DFT results

We ran r2SCAN+rVV10 on KBa4Bi3O (space group I4/mcm) and found that its volume is 37.5 Å³/atom. When it is measured, the volume is 37.22 Å³/atom (293 K, diffraction).